Calculated properties

## KLiMnBr4 (P21/m)
r2SCAN+U+rVV10 results
formation enthalpy: -1.54 eV/atom

## Hf2Pt3 (Cmcm)
r2SCAN results
formation enthalpy: -1.21 eV/atom

## Ni10Co7Fe6Si7O40 (P1)
r2SCAN results
formation enthalpy: -1.82 eV/atom

## La8AuIn2 (C2/m)
r2SCAN results
formation enthalpy: -0.42 eV/atom

## BaSr4Fe5O15 (Cmmm)
r2SCAN+U results
formation enthalpy: -2.22 eV/atom

## Sc3NiCu2 (Cmmm)
r2SCAN results
formation enthalpy: -0.33 eV/atom

## AgPAsN (P1)
LDA results
remark: doubtful: it includes the strain energy of another functional's geometry
formation enthalpy: 0.04 eV/atom

## Rh2Pd2SbAs (P4mm)
PBEsol results
formation enthalpy: -0.44 eV/atom

## TaRh2Ir (P4/mmm)
r2SCAN results
formation enthalpy: -0.69 eV/atom

## Mn2VTe5 (P-1)
r2SCAN+rVV10 results
formation enthalpy: -0.47 eV/atom

## Ta2WMoAs4 (Amm2)
HSE06 results
remark: doubtful: it includes the strain energy of another functional's geometry
formation enthalpy: -0.41 eV/atom

## MgAl2Se4 (I-42m)
MACE-MPA-0+D3(BJ) (machine-learned potential) results
formation enthalpy: -0.98 eV/atom

## ordered Zr0.5Hf0.5Ga3 (P4/mmm)
SOGGA results
formation enthalpy: -0.50 eV/atom

## MoNb2WSe8 (Pmm2)
rev-vdW-DF2 results
formation enthalpy: -0.72 eV/atom

## perovskite barium zirconium sulfide
BEEF-vdW results
formation enthalpy: -1.91 eV/atom

## Ta3Se7 (P-3)
r2SCAN+rVV10 results
formation enthalpy: -0.83 eV/atom

## LuMoO4I (C2/m)
HSE06 results
formation enthalpy: -2.35 eV/atom

## Ca6TaO8 (Fm-3m)
r2SCAN results
formation enthalpy: -3.15 eV/atom

## C3H7ClFN (P21/c)
r2SCAN+rVV10 results
formation enthalpy: -0.41 eV/atom

## Ti8Ni2AgPd (I4/mmm)
r2SCAN+rVV10 results
formation enthalpy: -0.27 eV/atom

## InSc3O6 (Cm)
TPSS results
formation enthalpy: -3.05 eV/atom

## InAl3As2P2 (Pm)
PBEsol results
formation enthalpy: -0.41 eV/atom

## Sc5O6 (C2/m)
r2SCAN results
formation enthalpy: -3.42 eV/atom

## MgGa2Cl8 (C2/c)
r2SCAN+rVV10 results
formation enthalpy: -1.62 eV/atom

## Ag2InBi3 (Amm2)
r2SCAN+rVV10 results
remark: doubtful: it includes the strain energy of another functional's geometry
formation enthalpy: 0.14 eV/atom

## PbAg2GeO4 (I222)
vdW-DF-cx results
remark: doubtful: it includes the strain energy of another functional's geometry
formation enthalpy: -0.95 eV/atom

## Ca3Cu3(PO4)4 (P21/c)
r2SCAN results
formation enthalpy: -2.42 eV/atom

## δ-AuSn
r2SCAN results
formation enthalpy: -0.13 eV/atom
observed: formation enthalpy -30.5 kJ/mol (at 273 K, by metal solution calorimetry)

## In2Al2NAs3 (Pmm2)
MS1 results
formation enthalpy: -0.36 eV/atom

## Mg32Nb15SbO72 (P3)
r2SCAN results
formation enthalpy: -2.96 eV/atom

## Sc3In2Al (P4/mmm)
r2SCAN results
formation enthalpy: -0.52 eV/atom

## Ti8AlSb2 (C2/m)
r2SCAN results
formation enthalpy: -0.35 eV/atom